Calculated properties

Within r2SCAN+rVV10 shifted to the HSE06 gap, RbLiMgPo2 (I-4m2, tetragonal) is found to have a computed absorption onset relative to the band gap of 0.18 eV, an energy at which direct absorption first reaches 10 per micrometre of 3.27 eV, a direct contribution to the absorption coefficient at 589 nm of 0.29 per μm and an ideal solar cell efficiency for a 0.5 μm thick absorber with direct absorption only of 17.3 %. Te (P3121) (+3% shear strain between [0001] and [1-100]) was studied in DFT-PBEsol (remark: doubtful: it relaxed to a cell whose proportions differ from the given one's by over 8%; without LO-TO splitting), where its ω_max(Γ) equals 129 cm^-1. In the lab, unstrained Te (crystalline tellurium, P3121) shows a highest zone-centre phonon of 142 cm⁻¹ (Raman scattering). Within DFT (r2SCAN), the Zr-Ni-Zn compound ZrNi9Zn2 (P4/mmm, tetragonal) is found to have an optical absorption per unit volume of a small spherical particle in water between 400 and 700 nm of 15 μm²/μm³ and an optical absorption per unit volume of a small spherical particle in water between 700 and 1350 nm of 3.0 μm²/μm³. the PbZrxSn1−xO3 (x = 0.25)–calcium stannate heterointerface, coherently strained to (001)-oriented NdScO3 was studied in a dielectric-dependent hybrid + SOC (remark: this method failed a lab check: barrier for electrons), where its conduction band offset Ec(CaSnO3) − Ec(PbZr0.25Sn0.75O3) equals 0.105 eV. Within DFT (r2SCAN), Ta5Mo2 (P-1) is found to have an average QTAIM charge of Ta of 0.17 e and an average QTAIM charge of Mo of -0.42 e. Within r2SCAN-L, the Mg-Y-Al compound Mg2Y3Al (P-3m1, trigonal) (lattice parameters set to Mg2Y3In values) is found to have a DOS within ~0.2 eV of EF of 0.924 states/eV per atom. Within DFT (r2SCAN), NaNO2 (Imm2, orthorhombic) is found to have a ratio of bulk to shear moduli (K/G) of 2.34, a longitudinal wave velocity of 4.65 km/s, a speed of sound (transverse waves) of 2.42 km/s, an average sound speed v_avg of 2.71 km/s, a ΘD of 344 K and a theoretical minimum κL of 0.96 W/m-K. Experiment gives it a Debye temperature of 302 K (single crystal, calorimetric, specific heat below about 4 K). potassium uranium fluoride (K2UF6) (P-62m, hexagonal) was studied in r2SCAN+U, where its V/N equals 15 Å³/atom. Experiment gives K2UF6 (P-62m) a volume of 15.49 Å³/atom (diffraction). L21 Ni2TiGa was studied in DFT (r2SCAN), where its average second-order on-site IFC of Ni atoms equals 80 N/m, its average second-order on-site IFC of Ti atoms equals 166 N/m and its average second-order on-site IFC of Ga atoms equals 143 N/m. YNi2B2C (I4/mmm, tetragonal) was studied in DFT (r2SCAN), where its average QTAIM charge of Y equals 1.85 e, its average QTAIM charge of Ni equals -0.14 e, its average QTAIM charge of B equals 0.47 e and its average QTAIM charge of C equals -2.52 e. Tl2CeBiSe4 (P2/m) was studied in r2SCAN+rVV10, where its V/N equals 30 Å³/atom. the Ta-Ru-Rh-In compound TaRuRhIn (F-43m, cubic) was studied in DFT (r2SCAN), where its unscreened plasma frequency equals 2.69 eV, its root mean square (RMS) electron velocity on the Fermi surface equals 3.03 ×10⁵ m/s, its figure of merit ρ0λ equals 21.4 ×10⁻¹⁶ Ω m² and its spin polarisation of the current equals 68 %.